1. NaAuS₄O₁₄ (space group P2₁/c, #14): HSE06 computed band gap 3.7 eV
2. Cs15NaCa16I16Br32 (space group Fmm2): r2SCAN0 computed band gap 6.4 eV
3. SrPr₃Te₄ (space group Pm-3m, #221): r2SCAN (remark: 4f levels left out) computed band gap 0.0 eV
4. LaScCu₂ (space group P4/mmm, #123): HSE06 computed band gap 0.0 eV
5. Au2In4Sn (space group I4mm): OFR2 computed band gap 0.0 eV
6. Ti4Ir2Si3Ge (space group Amm2): r2SCAN computed band gap 0.0 eV
7. ordered Ga₀.₂Al₀.₈P (space group I-4, #82): HSE06 computed band gap 2.3 eV
8. Ba₂AgReN₄ (space group P2₁/m, #11): r2SCAN computed band gap 1.6 eV
9. Zn₃BeS₄ (space group I-42m, #121): DD-r2SCANH with spin-orbit coupling computed band gap 4.6 eV
10. wurtzite beryllium sulphide: HSE06 computed band gap 4.7 eV; vs experimental value: BeS (F-43m): band gap = 5.5 eV
11. RbMnInCl₄ (space group P2₁/m, #11): HSE06 computed band gap 3.5 eV
12. NiGa₂Se₄ (space group P-3m1, #164): HSE06 computed band gap 1.5 eV
13. C₈H₂₄Al₂N₂ (space group P2₁/c, #14): rVV10 computed band gap 5.0 eV
14. Ba₃RuO₅ (space group Immm, #71): HSE06 computed band gap 0.0 eV
15. Mg4CdHgS6 (space group P1), on the lattice of Mg4CdHgSe6: MN15-L computed band gap 2.3 eV
16. KLi₂SbCl₆ (space group R-3, #148): HSE06 computed band gap 4.2 eV
17. Ca₃AlSb₃ (space group Pnma, #62): HSE06 computed band gap 0.8 eV; vs experimental value: band gap = 0.65 eV
18. Ag₂MgF₄ (space group Cmmm, #65): r2SCAN computed band gap 1.5 eV
19. CaMg₂Zn₉ (100) (space group C2/m, #12), 4.2 Å film: HSE06 computed band gap 0.0 eV
20. OsSb2 (space group Pnnm), on the r2SCAN structure: PBEsol+DMFT at 600 K with a fixed double counting, paramagnetic computed band gap 0.4 eV; vs experimental value: band gap = 0.21 eV (powder, 298 K, diffuse reflectance)
21. NaIn₂WF₈ (space group C2/m, #12): r2SCAN+U computed band gap 0.4 eV
22. Cs₂CuFeBr₆ (space group I4/mmm, #139): HSE06 computed band gap 1.3 eV
23. Sr2CrMoO6 (space group P21/c): r2SCAN+U computed band gap 0.6 eV
24. SnWSe₅ (space group P1, #1): r2SCAN+rVV10 computed band gap 0.0 eV
25. ordered Rb₀.₅Na₀.₅At (space group R-3m, #166): HSE06 computed band gap 3.6 eV
26. SrNb₂O₆ (strontium metaniobate) (space group Pbam, #55): HSE06 computed band gap 4.1 eV; vs experimental value: SrNb2O6 (P21/c): band gap = 4.18 eV (powder, UV-vis diffuse reflectance absorption edge)
27. Al₃BP₄ (space group P-4m2, #115): HSE06 computed band gap 1.7 eV
28. AgAl2AsSe2 (space group I-4m2): PBEsol computed band gap 0.8 eV
29. Ta₅S₈ (space group C2/m, #12): LDA computed band gap 0.0 eV
30. ordered CdS₀.₅Se₀.₂₅Te₀.₂₅ (space group Pmm2, #25): HSE06 computed band gap 1.4 eV
31. Sc₄Pt₂Ag (space group R-3m, #166): r2SCAN computed band gap 0.0 eV
32. Hf₂C (space group P-3m1, #164), on the lattice of Ta2C: HSE06 computed band gap 0.0 eV